Computed values

HSE06 gives Mg(OH)F (space group Pnma) a theoretical band gap of 6.89 eV.

HISS gives Ag2CuAl2 (space group R-3m) a theoretical band gap of 0.00 eV.

r2SCAN gives Na3Rh2US6 (sodium rhodium uranium sulfide) (space group C2/m) a theoretical band gap of 0.00 eV.

r2SCAN gives TaMoO4 (tantalum molybdenum oxide) (space group P-1) a theoretical band gap of 1.36 eV.

HSE06 predicts that Cs2KVOF5 (space group I4mm) has a theoretical band gap of 4.17 eV.

HSE06 gives Tl2CrZr2Se6 (thallium chromium zirconium selenide) (space group C2/m) a theoretical band gap of 0.76 eV.

DD-r2SCANH with spin-orbit coupling gives Zn2TaN3 (zinc tantalum nitride) (space group Cmc21) a theoretical band gap of 3.76 eV. As measured, Zn2TaN3 (alloy, P63mc) has a band gap of 2.4 eV (film, UV-Vis absorption).

DD-RSH-CAM predicts that Ba2BiSbO6 (space group R-3) ((0001) biaxial strain, ε = -1%) has a theoretical band gap of 3.67 eV.

r2SCAN gives Y3SnC (space group Pm-3m) a theoretical band gap of 0.00 eV.

r2SCAN+rVV10 predicts that TlPbAsF6 (space group P3) has a theoretical band gap of 3.97 eV.

HSE06 predicts that K2PdF4 (potassium palladium fluoride) (space group C2/m) has a theoretical band gap of 4.37 eV.

HSE06 gives CsRbCdSnTe4 (space group I222) a theoretical band gap of 1.52 eV.

r2SCAN gives Sc2SiSe (space group Cmcm) a theoretical band gap of 0.00 eV.

r2SCAN predicts that intermetallic IrCo8 (space group I4/mmm) has a theoretical band gap of 0.00 eV.

HSE06 gives Cd4ZnSTeSe3 (space group C2) (+2.4% uniaxial strain along [010], other dimensions held) a theoretical band gap of 1.41 eV.

HSE06 predicts that Al2SiSe (space group I-42d) has a theoretical band gap of 1.80 eV.

HSE06 gives Cu2ScO4 (copper scandium oxide) (space group I41/a) a theoretical band gap of 1.76 eV.

LDA gives VMoS4 (vanadium molybdenum sulfide) (space group Amm2) a theoretical band gap of 0.00 eV.

r2SCAN+D3(BJ) gives the (11-20) face of CaGeSeO6 (space group P312) (7.3 Å thin film) a theoretical band gap of 2.64 eV.

HSE06 predicts that Cs2NaCdF6 (cesium sodium cadmium fluoride) (space group Fm-3m) has a theoretical band gap of 0.00 eV.

HSE06 predicts that NbGe32Si31 (space group P-43m) has a theoretical band gap of 0.79 eV.

LDA gives Hf2W2N3 (space group Imm2) a theoretical band gap of 0.00 eV.

GW (G₀W₀@HSE06) predicts that Rb2Se2O5 (space group P1) has a theoretical band gap of 6.88 eV.

rev-vdW-DF2 predicts that Hf2TiSe6 (space group R-3) has a theoretical band gap of 0.00 eV.

HSE06+D3(BJ) predicts that SnBr2I2 (space group C2/c) (under an applied pressure of 2 GPa) has a theoretical band gap of 2.81 eV.

HSE06 predicts that CsKGeSe2S (space group C2/m) has a theoretical band gap of 2.81 eV.

r2SCAN+rVV10 gives Li2CaPuCl8 (lithium calcium plutonium chloride) (space group P-1) a theoretical band gap of 1.16 eV.

HSE06 gives Tl2InNpS4 (thallium indium neptunium sulfide) (space group P2/m) a theoretical band gap of 0.00 eV.

HSE06 gives ZrVSe4 (zirconium vanadium selenide) (space group C2/m) a theoretical band gap of 0.00 eV.

HSE06 gives Li3AlSiO4(CO3) (space group P21/m) a theoretical band gap of 7.43 eV.

HSE06 gives CsNaSrCl4 (space group P21/m) a theoretical band gap of 6.12 eV.

MN15 predicts that NaCaLuH6 (sodium calcium lutetium hydride) (space group P-6) ((11-20) biaxial strain, ε = +0.8%) has a theoretical band gap of 5.94 eV.